DFT results

With PBEsol, we obtain for hcp Cd (remark: doubtful: the k-mesh, or the interpolation on it, may be too coarse) a density of states within about 0.2 eV of the Fermi energy of 0.282 states/eV per atom, a mean Fermi velocity ⟨v$_{F}$⟩ of 11.83 10⁵ m/s, a G$_{H}$ of 9.95 GPa, an aggregate Young's modulus Y (VRH) of 28.27 GPa, an elastic stiffness coefficient c$_{11}$ of 82.93 GPa and an elastic stiffness coefficient c$_{12}$ of 54.36 GPa. In experiments on it, the shear modulus is 24 GPa (hexagonal), the Young's modulus is 49.9 GPa (A3), the C11 is 115.2 GPa (single crystal, 300 K) and the C12 is 40.4 GPa (hcp, single crystal, 298 K).

Calculations on Heusler InNi$_{2}$Zr with LDA yield a density of states within about 0.2 eV of the Fermi energy of 0.778 states/eV per atom and a mean Fermi velocity ⟨v$_{F}$⟩ of 3.439 10⁵ m/s.

With PBEsol, we obtain for the SeTi (10$\bar{1}$0) surface (space group P6$_{3}$/mmc, No. 194) (film 8.7 angstroms in thickness) a density of states within about 0.2 eV of the Fermi energy of 1.183 states/eV per atom.

Calculations on Sn$_{4}$Ta$_{3}$Zr$_{3}$ (space group Amm2, No. 38) (in the unit cell of Zr$_{3}$Ta$_{3}$Pb$_{4}$) with PBE yield a density of states within about 0.2 eV of the Fermi energy of 0.503 states/eV per atom.

Calculations on CuMo (space group P4/mmm, No. 123) with vdW-DF-cx yield a density of states within about 0.2 eV of the Fermi energy of 0.657 states/eV per atom and a mean Fermi velocity ⟨v$_{F}$⟩ of 5.701 10⁵ m/s.

Calculations on body-centered cubic Nb (under 20 GPa) with PBEsol yield a density of states within about 0.2 eV of the Fermi energy of 1.325 states/eV per atom, a mean Fermi velocity ⟨v$_{F}$⟩ of 6.259 10⁵ m/s, an orientationally averaged unscreened plasma frequency of 10.30 eV and a (ρλ)_avg over directions of 3.550 10⁻¹⁶ Ω m². In experiments on Nb (Im-3m) at ambient pressure, the plasma energy is 7.21 eV (from infrared Drude fit, optical) and the product of resistivity and mean free path is 3.7 10⁻¹⁶ Ω m² (the empirical constant of Goodman and Kuhn).

Calculations on Li2SeO (space group P63mc) with PBE yield a density of states within about 0.2 eV of the Fermi energy of 0.225 states/eV per atom.

With r²SCAN, we obtain for AlB2-type HfB2 (space group P6/mmm) a density of states within about 0.2 eV of the Fermi energy of 0.096 states/eV per atom, an orientationally averaged unscreened plasma frequency of 4.777 eV, a bare in-plane plasma frequency ω$_{p}$,ab of 4.845 eV, an unscreened plasma frequency along c of 4.637 eV, a (ρλ)_avg over directions of 22.16 10⁻¹⁶ Ω m² and a ρλ figure of merit for basal-plane transport of 21.50 10⁻¹⁶ Ω m².

Calculations on Ti (space group P6/mmm, No. 191) with r²SCAN yield a density of states within about 0.2 eV of the Fermi energy of 0.804 states/eV per atom, a mean Fermi velocity ⟨v$_{F}$⟩ of 2.256 10⁵ m/s, a G$_{H}$ of 70.49 GPa, an aggregate Young's modulus Y (VRH) of 176.5 GPa, an elastic stiffness coefficient c$_{11}$ of 210.4 GPa and an elastic stiffness coefficient c$_{12}$ of 84.88 GPa. Measurements on it find a shear modulus of 60 GPa (polycrystal, resonant ultrasound), a Young's modulus of 152 GPa (polycrystal, resonant ultrasound), a C11 of 178.9 GPa (300 K, measured polycrystal stiffness) and a C12 of 90.2 GPa (300 K, measured polycrystal stiffness).

Calculations on C$_{2}$Hf$_{2}$NZr (space group P$\bar{3}$m1, No. 164) with r²SCAN yield a density of states within about 0.2 eV of the Fermi energy of 0.154 states/eV per atom, a G$_{H}$ of 192.2 GPa, an aggregate Young's modulus Y (VRH) of 458.6 GPa, an elastic stiffness coefficient c$_{11}$ of 508.5 GPa, an elastic stiffness coefficient c$_{12}$ of 122.5 GPa and an elastic stiffness coefficient c$_{13}$ of 120.7 GPa.

With LDA (VWN), we obtain for hcp Ag a density of states within about 0.2 eV of the Fermi energy of 0.278 states/eV per atom, a mean Fermi velocity ⟨v$_{F}$⟩ of 12.93 10⁵ m/s, an orientationally averaged unscreened plasma frequency of 9.109 eV, a bare in-plane plasma frequency ω$_{p}$,ab of 9.125 eV, an unscreened plasma frequency along c of 9.077 eV and a (ρλ)_avg over directions of 8.211 10⁻¹⁶ Ω m². When Ag (Fm-3m) is measured, the plasma energy is 9.2 eV (Drude plasma energy), the plasma energy is 9 eV and the plasma energy is 9.2 eV (Drude fit with constant interband permittivity).

Calculations on CGeTi$_{2}$ MAX phase with r²SCAN yield a density of states within about 0.2 eV of the Fermi energy of 0.395 states/eV per atom.

With MS2, we obtain for PtAgCu2 (space group P4/mmm) a density of states within about 0.2 eV of the Fermi energy of 0.286 states/eV per atom.

With LDA, we obtain for a sheet of Cl$_{2}$InY (bilayer, 180° twist, Cl on top of Y) a density of states within about 0.2 eV of the Fermi energy of 0.984 states/eV per atom and a binding energy per unit area between the two layers of 0.203 J/m^2.

With LDA (VWN), we obtain for CuNiRu (space group P3m1, No. 156) a density of states within about 0.2 eV of the Fermi energy of 1.138 states/eV per atom and a mean Fermi velocity ⟨v$_{F}$⟩ of 3.093 10⁵ m/s.

With PBEsol, we obtain for AlB2-type B$_{2}$Sc (shear strain of +3% between the [11$\bar{2}$0] and [0001] directions) a density of states within about 0.2 eV of the Fermi energy of 0.307 states/eV per atom, a mean Fermi velocity ⟨v$_{F}$⟩ of 6.059 10⁵ m/s, an orientationally averaged unscreened plasma frequency of 5.662 eV, a (ρλ)_avg over directions of 9.705 10⁻¹⁶ Ω m², a strain energy of 5.337 meV atom⁻¹ and a stress in shear of 5.851 GPa.